DFT results

Co2PtSi4 (space group #166) by r2SCAN meta-GGA -> N(EF) including spin-orbit coupling 0.43 per eV per atom, atomization energy per atom with SOC 5.13 eV per atom
Sn3GeO8 (space group Immm), Ge vacancy by r2SCAN with HSE06 band edges (remark: further charges may be stable) -> E(3−/2−) - E_VBM 1.99 eV, E_CBM - E(3−/2−) 0.89 eV, E(4−/3−) - E_VBM 2.41 eV, E_CBM - E(4−/3−) 0.46 eV
Ga0.0625Al0.9375As/Al0.5In0.5P heterojunction, pseudomorphic on Al0.875Ga0.125As(001) by HSE06 + SOC -> valence-band edge of Ga0.0625Al0.9375As above that of Al0.5In0.5P 0.255 eV, theoretical energy gap of Ga0.0625Al0.9375As 1.989 eV, theoretical energy gap of Al0.5In0.5P 2.195 eV
CaSb2O4 (space group #135) by r2SCAN meta-GGA -> stiffness matrix element C11 48.4 GPa, stiffness matrix element C12 45.9 GPa, stiffness matrix element C13 19.5 GPa, stiffness matrix element C33 96.4 GPa, stiffness matrix element C44 19.0 GPa, stiffness matrix element C66 46.0 GPa
In7PAs6 (space group R3m) by SevenNet-0+D3(BJ) (machine-learned potential) -> volume per atom 27.9 Å3/atom
BaCu2Se2 (space group Pnma) by r2SCAN meta-GGA -> ⟨ε_static⟩ 16.5, mean energy ⟨ħω⟩ of the polar phonon modes 19 meV, average phonon energy 14 meV
KIBr2 (space group #166) by AM05 -> θD from the mean sound velocity 91.58 K
chalcopyrite ZnSnN2, +0.5% biaxial strain in the (001) plane by HSE06 hybrid DFT -> theoretical minimum direct band gap 1.216 eV, strain energy 0.364 meV/atom, avg. in-plane stress (+ = tension) 0.865 GPa
LiScS2 (space group #164) by LC-ωPBE -> theoretical electronic band gap 7.25 eV
ZrTiO4 (space group Pmc21) by SCAN0 -> theoretical minimum direct band gap 5.808 eV [experiment: ZrTiO4 (alloy, Pbcn): band gap = 3.65 eV (diffuse reflectance at room temperature)]
Ba3MgRuIrO9 (space group #164), Mg 2p core level, reference: magnesium, in space group 194 by r2SCAN meta-GGA -> electron binding energy with the valence band edge Ev taken as zero 49.09 eV, ΔBE -0.41 eV, initial-state CLS -2.05 eV, screening correction to the initial-state core-level shift 1.64 eV
ZrSe (space group #62) by r2SCAN meta-GGA -> stiffness matrix element C44 56.9 GPa, stiffness matrix element C55 88.8 GPa, stiffness matrix element C66 107 GPa
NaTlNiCl6 (space group #163) by r2SCAN+U+rVV10 -> volume per atom 23.8 Å3/atom
Ag2CdGeTe4 (space group #82), conduction electrons by HSE06 + SOC -> Seebeck coefficient at 600 K and a carrier concentration of 1e+18 cm⁻³ -369 μV/K, Seebeck coefficient at 600 K and a carrier concentration of 1e+19 cm⁻³ -220 μV/K, Seebeck coefficient at 600 K and a carrier concentration of 1e+20 cm⁻³ -127 μV/K
Ba2Sr8In (space group #12) by r2SCAN meta-GGA -> density 3.11 g/cm³
V3Cr2Ga3 (space group #44) by r2SCAN meta-GGA -> formation energy -0.14 eV per atom